Calculated properties

- GaN in P42/mnm, no. 136: r²SCAN CV at 50 K 4.0 J/(mol K), CV at 100 K 13.2 J/(mol K), CV at 200 K 26.6 J/(mol K), CV at 298 K 35.2 J/(mol K), CV at 600 K 45.2 J/(mol K), CV at 1000 K 48.0 J/(mol K); vs observed: GaN (P63mc): heat capacity = 35.16 J/(mol K) (300 K, handbook value)
- LaScSi in I4/mmm, no. 139: r²SCAN CV at 50 K 22.5 J/(mol K), CV at 100 K 48.6 J/(mol K), CV at 200 K 66.0 J/(mol K), CV at 298 K 70.8 J/(mol K), CV at 600 K 73.8 J/(mol K), CV at 1000 K 74.4 J/(mol K)
- CaGa2Te4 in Cccm: r2SCAN+rVV10 CV at 50 K 81.2 J/(mol K), CV at 100 K 133.7 J/(mol K), CV at 200 K 161.7 J/(mol K), CV at 298 K 168.7 J/(mol K), CV at 600 K 172.9 J/(mol K), CV at 1000 K 174.3 J/(mol K)
- Ag2ZnSnS4 in I-4: r²SCAN CV at 50 K 71.2 J/(mol K), CV at 100 K 120.8 J/(mol K), CV at 200 K 168.8 J/(mol K), CV at 298 K 184.0 J/(mol K), CV at 600 K 195.2 J/(mol K), CV at 1000 K 198.4 J/(mol K)
- Sc5Sb3S in P63/mcm: r²SCAN CV at 50 K 59.4 J/(mol K), CV at 100 K 138.6 J/(mol K), CV at 200 K 195.3 J/(mol K), CV at 298 K 210.6 J/(mol K), CV at 600 K 220.5 J/(mol K), CV at 1000 K 223.2 J/(mol K)
- MnO6Sr2Ti in P4/mmm, no. 123: r2SCAN+U CV at 50 K 28 J/(mol K), CV at 100 K 84 J/(mol K), CV at 200 K 161 J/(mol K), CV at 298 K 198 J/(mol K), CV at 600 K 234 J/(mol K), CV at 1000 K 243 J/(mol K)
- BaNd2NiO5 in Immm: r2SCAN+U CV at 50 K 45.0 J/(mol K), CV at 100 K 99.9 J/(mol K), CV at 200 K 163.8 J/(mol K), CV at 298 K 190.8 J/(mol K), CV at 600 K 215.1 J/(mol K), CV at 1000 K 220.5 J/(mol K)
- Al4InS7 in Pmn21, no. 31: r²SCAN CV at 50 K 64 J/(mol K), CV at 100 K 133 J/(mol K), CV at 200 K 218 J/(mol K), CV at 298 K 256 J/(mol K), CV at 600 K 287 J/(mol K), CV at 1000 K 295 J/(mol K)
- CoO4Te in P21/c, no. 14: r2SCAN+U CV at 50 K 11.4 J/(mol K), CV at 100 K 40.8 J/(mol K), CV at 200 K 85.8 J/(mol K), CV at 298 K 110.4 J/(mol K), CV at 600 K 137.4 J/(mol K), CV at 1000 K 145.2 J/(mol K)
- Be2CuGaTe4 in I-42m, no. 121: r2SCAN+rVV10 CV at 50 K 63.2 J/(mol K), CV at 100 K 116.0 J/(mol K), CV at 200 K 161.6 J/(mol K), CV at 298 K 179.2 J/(mol K), CV at 600 K 193.6 J/(mol K), CV at 1000 K 197.6 J/(mol K)
- delafossite CuLaO2: r²SCAN CV at 50 K 23.6 J/(mol K), CV at 100 K 47.2 J/(mol K), CV at 200 K 72.4 J/(mol K), CV at 298 K 84.0 J/(mol K), CV at 600 K 94.8 J/(mol K), CV at 1000 K 98.0 J/(mol K)
- iodide sodalite (Al3INa4O12Si3): r²SCAN CV at 50 K 78 J/(mol K), CV at 100 K 182 J/(mol K), CV at 200 K 315 J/(mol K), CV at 298 K 396 J/(mol K), CV at 600 K 506 J/(mol K), CV at 1000 K 545 J/(mol K)
- In2O7Si2 in C2/m, no. 12: r²SCAN CV at 50 K 26 J/(mol K), CV at 100 K 74 J/(mol K), CV at 200 K 143 J/(mol K), CV at 298 K 186 J/(mol K), CV at 600 K 242 J/(mol K), CV at 1000 K 261 J/(mol K)
- C7H6BFO3 in P-1, no. 2: r2SCAN+rVV10 CV at 50 K 43 J/(mol K), CV at 100 K 77 J/(mol K), CV at 200 K 131 J/(mol K), CV at 298 K 180 J/(mol K), CV at 600 K 292 J/(mol K), CV at 1000 K 360 J/(mol K)
- Br4Na2Zn in Pnma, no. 62: r2SCAN+rVV10 CV at 50 K 82.6 J/(mol K), CV at 100 K 133.7 J/(mol K), CV at 200 K 162.4 J/(mol K), CV at 298 K 168.7 J/(mol K), CV at 600 K 172.9 J/(mol K), CV at 1000 K 174.3 J/(mol K)
- cubic Nd2O3: r²SCAN CV at 50 K 19.5 J/(mol K), CV at 100 K 48.5 J/(mol K), CV at 200 K 88.0 J/(mol K), CV at 298 K 104.5 J/(mol K), CV at 600 K 119.0 J/(mol K), CV at 1000 K 122.5 J/(mol K); vs observed: Nd2O3 (hexagonal, P-3m1): heat capacity = 26.6 cal/(mol K) (298 K)
- O3ScV in Pnma, no. 62: r2SCAN+U CV at 50 K 7.5 J/(mol K), CV at 100 K 30.5 J/(mol K), CV at 200 K 71.5 J/(mol K), CV at 298 K 94.0 J/(mol K), CV at 600 K 115.5 J/(mol K), CV at 1000 K 121.0 J/(mol K)
- FeNaO8Se2 in C2/m, no. 12: r2SCAN+U CV at 50 K 43 J/(mol K), CV at 100 K 104 J/(mol K), CV at 200 K 180 J/(mol K), CV at 298 K 221 J/(mol K), CV at 600 K 271 J/(mol K), CV at 1000 K 288 J/(mol K)
- F6FeNaSr in P212121, no. 19: r2SCAN+U CV at 50 K 44.1 J/(mol K), CV at 100 K 101.7 J/(mol K), CV at 200 K 168.3 J/(mol K), CV at 298 K 194.4 J/(mol K), CV at 600 K 216.0 J/(mol K), CV at 1000 K 221.4 J/(mol K)
- Nb4Co4Si7 in I4/mmm: r²SCAN CV at 50 K 34 J/(mol K), CV at 100 K 142 J/(mol K), CV at 200 K 273 J/(mol K), CV at 298 K 321 J/(mol K), CV at 600 K 360 J/(mol K), CV at 1000 K 369 J/(mol K)
- AgHf2 in I4/mmm, no. 139: r²SCAN CV at 50 K 35.1 J/(mol K), CV at 100 K 60.0 J/(mol K), CV at 200 K 70.5 J/(mol K), CV at 298 K 72.9 J/(mol K), CV at 600 K 74.4 J/(mol K), CV at 1000 K 74.7 J/(mol K)
- Ca6Te5 in C2/m: r2SCAN+rVV10 CV at 50 K 117 J/(mol K), CV at 100 K 208 J/(mol K), CV at 200 K 254 J/(mol K), CV at 298 K 265 J/(mol K), CV at 600 K 272 J/(mol K), CV at 1000 K 274 J/(mol K)
- FPS2 in Pnna, no. 52: r2SCAN+rVV10 CV at 50 K 18.4 J/(mol K), CV at 100 K 38.0 J/(mol K), CV at 200 K 65.6 J/(mol K), CV at 298 K 79.2 J/(mol K), CV at 600 K 93.2 J/(mol K), CV at 1000 K 97.2 J/(mol K)
- Cs2O12SrV4 in P4/mmm, no. 123: r²SCAN CV at 50 K 114 J/(mol K), CV at 100 K 207 J/(mol K), CV at 200 K 306 J/(mol K), CV at 298 K 359 J/(mol K), CV at 600 K 431 J/(mol K), CV at 1000 K 456 J/(mol K)
- PrMgNi4 in F-43m: r²SCAN CV at 50 K 36.0 J/(mol K), CV at 100 K 92.4 J/(mol K), CV at 200 K 130.8 J/(mol K), CV at 298 K 141.0 J/(mol K), CV at 600 K 147.6 J/(mol K), CV at 1000 K 148.8 J/(mol K)
- CuO16S2Sb6 in P-1, no. 2: r2SCAN+rVV10 CV at 50 K 115 J/(mol K), CV at 100 K 233 J/(mol K), CV at 200 K 372 J/(mol K), CV at 298 K 458 J/(mol K), CV at 600 K 562 J/(mol K), CV at 1000 K 600 J/(mol K)
- skutterudite Ir2Se3Sn3: r²SCAN CV at 50 K 60.0 J/(mol K), CV at 100 K 132.8 J/(mol K), CV at 200 K 178.4 J/(mol K), CV at 298 K 189.6 J/(mol K), CV at 600 K 196.8 J/(mol K), CV at 1000 K 198.4 J/(mol K)
- AuKN4O12 in P21/c, no. 14: r²SCAN CV at 50 K 104 J/(mol K), CV at 100 K 171 J/(mol K), CV at 200 K 234 J/(mol K), CV at 298 K 281 J/(mol K), CV at 600 K 371 J/(mol K), CV at 1000 K 414 J/(mol K)
- Cr6Ge6Sc in Amm2, no. 38: r²SCAN CV at 50 K 68 J/(mol K), CV at 100 K 185 J/(mol K), CV at 200 K 276 J/(mol K), CV at 298 K 300 J/(mol K), CV at 600 K 318 J/(mol K), CV at 1000 K 322 J/(mol K)
- O8Sn3Zn2 in C2/m, no. 12: r²SCAN CV at 50 K 38 J/(mol K), CV at 100 K 98 J/(mol K), CV at 200 K 192 J/(mol K), CV at 298 K 247 J/(mol K), CV at 600 K 300 J/(mol K), CV at 1000 K 316 J/(mol K)
- K2O3Pb in Cmc21, no. 36: r²SCAN CV at 50 K 39.6 J/(mol K), CV at 100 K 79.2 J/(mol K), CV at 200 K 115.8 J/(mol K), CV at 298 K 130.8 J/(mol K), CV at 600 K 144.0 J/(mol K), CV at 1000 K 147.6 J/(mol K)
- CuMg2GaSe4 in I-42m: r²SCAN CV at 50 K 63.2 J/(mol K), CV at 100 K 123.2 J/(mol K), CV at 200 K 172.0 J/(mol K), CV at 298 K 185.6 J/(mol K), CV at 600 K 196.0 J/(mol K), CV at 1000 K 198.4 J/(mol K)